Calculated properties

Q: What does LDA+SOC give for FrCdICl₂ [P4/mmm, #123]?
A: The average volume per atom is 31.2 Å³/atom.

Task: estimate the r2SCAN meta-GGA result for Hf₄N₃ [C2/m, #12] (biaxial ε∥ = -2%, (001) plane).
Answer: average volume per atom 12.9 Å³/atom

Q: What does DFT (PBEsol) give for CdHgSe₂ [P-4m2, #115]?
A: The average volume per atom is 28.6 Å³/atom.

Task: estimate the r2SCAN meta-GGA result for Sc₂PdO [C2/m, #12].
Answer: average volume per atom 16.9 Å³/atom

Q: What does r2SCAN meta-GGA give for ZrTi₄Ru [C2/m, #12]?
A: The average volume per atom is 17.2 Å³/atom.

Q: What does r²SCAN+rVV10 give for CdZn₃Te₄ [P-43m, #215]?
A: The average volume per atom is 29.7 Å³/atom.

Q: What does PET-OMAD-S (machine-learned potential) give for Ag2ZnSnS4 [I-42m]?
A: The average volume per atom is 22.3 Å³/atom.

Q: What does mBEEF give for chalcopyrite AgGaS2 [I-42d]?
A: The average volume per atom is 21.8 Å³/atom.
In the lab, it shows a volume of 21.15 Å³/atom (diffraction).

Task: estimate the DFT-LDA result for InSnTe₂ [R-3m, #166].
Answer: average volume per atom 29.3 Å³/atom

Task: estimate the r2SCAN meta-GGA result for Sr2LaPt2 [R-3].
Answer: average volume per atom 29.4 Å³/atom

Q: What does r²SCAN+rVV10 give for AuTcBr₆ [C2/m, #12]?
A: The average volume per atom is 28.4 Å³/atom.

Q: What does HSE06 hybrid DFT give for BaCO₃ [R32, #155]?
A: The average volume per atom is 17.0 Å³/atom.
Experiment gives BaCO3 (Pnma) a volume of 15.19 Å³/atom (diffraction).

Task: estimate the r2SCAN meta-GGA result for MgHg₂S₃ [Cm, #8].
Answer: average volume per atom 24.8 Å³/atom

Task: estimate the DFT (PBEsol) result for Rb₂AlH₅ [P4/mmm, #123].
Answer: average volume per atom 16.8 Å³/atom

Q: What does mBEEF give for Zr₃S [P6₃22, #182]?
A: The average volume per atom is 21.5 Å³/atom.

Q: What does r2SCAN meta-GGA give for langbeinite-type Na₂Mg₂(SO₄)₃?
A: The average volume per atom is 12.4 Å³/atom.

Task: estimate the DFT (PBEsol) result for WRh [Pmma, #51].
Answer: average volume per atom 14.4 Å³/atom

Q: What does r²SCAN+U give for Sc₂GaTiO₆ [Ibca, #73]?
A: The average volume per atom is 11.2 Å³/atom.

Q: What does PBEsol+D3(BJ) give for Ag3NbSe2Te2 [Fmm2] (remark: doubtful: it relaxed to a cell whose proportions differ from the given one's by over 8%)?
A: The average volume per atom is 23.1 Å³/atom.

Task: estimate the r²SCAN+U result for Ni₂MoO₅ [P-1, #2].
Answer: average volume per atom 10.5 Å³/atom

Q: What does r2SCAN meta-GGA give for Pr₂TeO₆ [P2₁2₁2₁, #19]?
A: The average volume per atom is 14.8 Å³/atom.

Task: estimate the r2SCAN meta-GGA result for Sr3YScAs4 [Pnma].
Answer: average volume per atom 28.9 Å³/atom

Task: estimate the MACE-MPA-0 (machine-learned potential) result for Cs₃BS₃ [P6₃/m, #176].
Answer: average volume per atom 52.7 Å³/atom
As measured, Cs3BS3 (P21/c) has a volume of 33.02 Å³/atom (diffraction).

Q: What does rigid-ion Morse (force field) give for rhombohedral BaTiO₃ (uniaxially strained by +1% along [11-20]) (remark: doubtful)?
A: The average volume per atom is 12.9 Å³/atom.
Experimentally, unstrained BaTiO3 (R3m) has a volume of 12.84 Å³/atom (diffraction).

Q: What does r2SCAN meta-GGA give for Cr₃₂N₃ [P2/m, #10]?
A: The average volume per atom is 12.4 Å³/atom.

Q: What does HISS give for CuSnBi [P6₃mc, #186]?
A: The average volume per atom is 24.9 Å³/atom.

Q: What does r²SCAN+rVV10 give for SrZnSnSe4 [Ama2]?
A: The average volume per atom is 28.0 Å³/atom.

Q: What does r2SCAN meta-GGA give for Mg₄Ga₂N [I4₁/amd, #141]?
A: The average volume per atom is 16.1 Å³/atom.

Task: estimate the r2SCAN meta-GGA result for SrY2BeO5 [Pnma] (no spin).
Answer: average volume per atom 12.3 Å³/atom

Task: estimate the r2SCAN meta-GGA result for TiPd₈In₂ [C2/m, #12].
Answer: average volume per atom 15.8 Å³/atom

Task: estimate the HSEsol result for C40 TaSi₂ [P6₄22, #181].
Answer: average volume per atom 14.2 Å³/atom
When it is measured, the volume is 14.47 Å³/atom (diffraction).

Q: What does CHGNet 0.3.0 (machine-learned potential) give for Ni₄AuIn [C2/m, #12] (at 2.5 GPa) (remark: doubtful: it relaxed to a cell whose proportions differ from the given one's by over 8%)?
A: The average volume per atom is 13.4 Å³/atom.